{"formula": "KHgRuCl6", "sg": "P312", "xc": "r2SCAN+rVV10", "m* of holes parallel to the (001) plane [m_e]": 7.1, "hole effective mass along [001] [m_e]": 29}
{"formula": "Mn2O3F", "sg": "Amm2", "case": "at 600 K", "xc": "r2SCAN+U", "median free path of the heat carriers [nm]": 14, "median v_g of heat-carrying phonons [km/s]": 4.4, "median τ_ph (heat carriers) [ps]": 3.2}
{"formula": "Ag2HgSnS4", "sg": "I-42m", "xc": "r2SCAN+rVV10", "electron occupation of the 4d subshell per silver atom": 9.8, "centroid of the occupied Ag 4d PDOS (E_VBM = 0) [eV]": -3.16, "electron occupation of the 5d subshell per mercury atom": 10, "centroid of the occupied Hg 5d PDOS (E_VBM = 0) [eV]": -6.81, "electron occupation of the 5s subshell per tin atom": 1.2, "centroid of the occupied Sn 5s PDOS (E_VBM = 0) [eV]": -8.95}
{"formula": "strontium hafnate", "sg": "Cmcm", "xc": "GW (G0W0@r2SCAN)", "calculated E_g (direct) [eV]": 6.33, "renormalisation factor Z at the valence-band maximum": 0.77, "quasiparticle renormalization factor Z at the CBM": 0.84, "bandgap calculated with spin–orbit coupling (SOC) [eV]": 6.29, "calculated SOC-corrected minimum direct gap [eV]": 6.29, "measured": "SrHfO3 (Pnma): band gap 6.1 eV (film, spectroscopic ellipsometry); SrHfO3 (cubic perovskite, Pm-3m): band gap 6.1 eV"}
{"formula": "CsZnIn2Br5", "sg": "I4/mcm", "xc": "r2SCAN+rVV10", "principal component of the electric field gradient at the cesium site [×10²¹ V/m²]": -1.11, "electric field gradient asymmetry η at the cesium nucleus": 0.00, "magnitude of C_Q(Cs) [MHz]": 0.092, "Cs NQR frequency ν_NQR (highest line) [MHz]": 0.020, "principal component of the electric field gradient at the zinc site [×10²¹ V/m²]": -1.47, "electric field gradient asymmetry η at the zinc nucleus": 0.00}
{"formula": "Sr2F5", "sg": "Ibam", "xc": "r²SCAN", "Bader volume averaged over Sr sites [Å3]": 15.5, "Bader volume averaged over F sites [Å3]": 13.4}
{"formula": "Au4In3Sb", "sg": "Pmm2", "xc": "r²SCAN", "ρ × λ (worst axis) [×10⁻¹⁶ Ω m²]": 18.0}
{"formula": "ordered Mg0.5Hg0.5SiAs2", "sg": "I-4", "case": "p-type conduction", "xc": "HSE06 + SOC", "maximum S²σ/τ at 300 K for abs(S) ≥ 100 μV/K [×10¹⁰ W/(m K² s)]": 16}
{"formula": "Y3ScS4", "sg": "Cmmm", "xc": "r²SCAN", "Fermi-level density of states [per eV per atom]": 0.46}
{"formula": "Rb3GePSe7", "sg": "P-1", "case": "vacancy on the Ge sublattice, in the growth limit that most favours this defect", "xc": "r2SCAN+rVV10 with HSE06 band edges", "remark": "further charges may be stable", "formation energy for E_F in the middle of the band gap [eV]": 0.94}
{"formula": "protactinium oxytribromide", "sg": "C2/m", "xc": "r2SCAN+rVV10", "hole effective mass along [010] [m_e]": 1.3, "m_h at 12° to the (100) plane normal [m_e]": 2.3, "hole band mass in a direction inclined at 12° to [001] [m_e]": 5.2}
{"formula": "La6IrO12", "sg": "R-3", "case": "+2% biaxial strain in the (0001) plane", "xc": "mBEEF", "maximum local spin moment [μB]": 1.586}